Calculated properties

We ran DFT (r2SCAN) on the (11-20) surface plane of CdMgTe₂ (space group R3m) and found that its specific surface energy is 0.33 J/m2.
When AgCuIn₂Se₂Te₂ (space group P1) (sheared by +0.75% between the [010] and [100] axes) is calculated with DFT (r2SCAN), the lowest ω_opt(Γ) (< 0 if imaginary) is 39.91 cm-1.
When C₁₂H₁₄CoN₄O₆ (space group P-1) is calculated with r²SCAN+rVV10, the electron effective mass at 28° from the a axis is 0.92 mₑ, the electron mass 16° off the [101] direction is 2.1 mₑ and the electron effective mass m* along a direction tilted 18° from the reciprocal axis b* is 4.4 mₑ.
When Sc2HfN2 (space group R-3m) is calculated with hybrid DFT (HSE06), the theoretical band-gap energy is 0.00 eV.
We ran DFT (r2SCAN) on AcO₆Ra₂Ru (space group R-3) and found that its ΔE to next VB (same spin) is 0.13 eV.
When C2/c neodymium niobate (22-1) on top of R-3m yttrium oxyfluoride (0001) is calculated with r²SCAN+rVV10, the work of separation is 1.43 J/m2, the minimum distance across the interface d_min is 2.08 angstrom and the interface dipole potential step ΔV is 0.578 eV.
We ran MS0 on AgBiIn₆ (space group P4/mmm) and found that its density of states within about 0.2 eV of the Fermi energy is 0.408 states/eV per atom.
We ran r²SCAN+rVV10 on I4/mcm dicobalt boride (211) on top of P6₃/mmc tungsten disulfide (0001) and found that its minimum distance across the interface d_min is 2.17 angstrom and its interface dipole potential step ΔV is 0.42 eV.
We ran DFT (r2SCAN) on NbO₆Sr₂Ta (space group Fm-3m) and found that its D_calc is 6.864 g/cc, its average nearest-neighbor distance is 2.179 angstrom, its lattice parameter along the a axis is 8.080 angstrom and its mean bond length at the Sr site for 12-fold coordination is 2.857 angstrom.
We ran hybrid DFT (HSE06) on Ba2SrV2O8 (space group R-3m) and found that its ε_inf is 3.53, its n is 1.88, its double refraction is 0.028, its normal-incidence reflectivity from ε∞ is 0.093 and its αel is 21.9 Å³ per formula unit.
When the Hf_Al defect in sapphire (aluminium oxide) is calculated with DD-RSH-CAM (remark: further charges may be stable), the charge-state transition level (+/0) referenced to the VBM is 8.11 eV, the charge-state transition level (+/0) under the CBM is 1.95 eV, the charge-state transition level (0/-) referenced to the VBM is 8.82 eV, the charge-state transition level (0/-) under the CBM is 1.23 eV, the charge-state transition level (-/3-) referenced to the VBM is 9.34 eV and the charge-state transition level (-/3-) under the CBM is 0.71 eV.
When germanium(IV) sulfate (space group C2/c) (at 300 kelvin) is calculated with r²SCAN+rVV10, the median vg (heat carriers, highest-κ direction) is 2.8 km/s and the median relaxation time of heat-carrying phonons along the highest-κ direction is 4.2 ps.
We ran DFT (r2SCAN) on Cu₃Sc (space group Pmmn) and found that its unscreened Drude ħω_p is 4.95 eV, its minimum unscreened plasma energy over polarizations is 3.88 eV, its ħω of the lowest plasmon is 13.19 eV, its plasmonic figure of merit −ε′/ε″ at 633 nm is 0.12, its solar energy absorption of an opaque layer is 39 % and its VLT (10 nm film) is 33 %.
When NiPr₅Sb₂ (space group Pbam) is calculated with r²SCAN+rVV10, the elongation of the Wulff shape is 1.01, the Wulff shape flatness is 1.187, the largest {hkl} Wulff area fraction is 23 %, the average surface energy γ_avg of the Wulff particle is 1.08 J/m2, the 5 nm particle formation energy is -0.589 eV per atom and the Wulff shape sphericity Ψ is 0.95.
We ran r²SCAN+U on BaCuF₇Fe (space group C2) and found that its bulk modulus is 67 GPa.
When CrO₆PuTl (space group P-31c) is calculated with r²SCAN shifted to the HSE06 gap, the theoretical E_onset − Eg is 0.08 eV, the absorption threshold for vertical transitions at α = 10 μm⁻¹ is 1.96 eV, the absorption coefficient at 589 nm from direct transitions is 22 per μm and the maximum theoretical PV efficiency for a 0.5-micrometer-thick absorber (direct absorption only) is 25.5 %.
We ran DFT (r2SCAN) on the (010) surface of Bi4Nb2O11 (space group P-1) (ending in BiO over O) and found that its specific surface energy is 0.56 J/m2.
We ran r²SCAN with HSE06 band edges on the V_Se defect in AgBaFSe (space group P4/nmm) and found that its emission bandwidth at 300 K for electron capture by a center of charge +1 is 0.41 eV.
We ran r²SCAN+rVV10 on BeCd₃S₄ (space group Pmn2₁) and found that its D_calc is 4.52 g/cc, its decomposition energy ΔEd (compound minus competing phases) is 19 meV per atom and its cohesive energy (E_coh) is 3.39 eV per atom.
As measured, BAs (F-43m) has a volume of 13.63 Å³/atom (diffraction). We ran DFT (PBEsol) on wurtzite boron monoarsenide (space group P6₃mc) and found that its V/N is 13.6 Å³/atom.
We ran hybrid DFT (HSE06) on Cu2MoBr6 (space group C2/m) and found that its theoretical band-gap energy is 0.19 eV.
When Co₂LiO₆Te (space group P1) is calculated with r²SCAN+U, the conduction-band density-of-states effective mass is 4.8 mₑ, the NC (300 K) is 2.6e+20 cm^-3, the spacing of the two lowest conduction bands in the spin channel of the CBM is 0.12 eV, the energy of the opposite-spin conduction band minimum above the CBM is 1.43 eV, the valence-band hole effective mass is 6.5 mₑ and the hole density-of-states effective mass is 6.8 mₑ.
We ran DFT (LDA) on alpha-calcium difluoride (+1.5% biaxial strain parallel to (110)) and found that its CBM effective mass is 0.54 mₑ.
When CeFeSi (space group P4/nmm) (+2.25% biaxial strain parallel to (001)) is calculated with DFT (PBEsol), the V/N is 18.0 Å³/atom.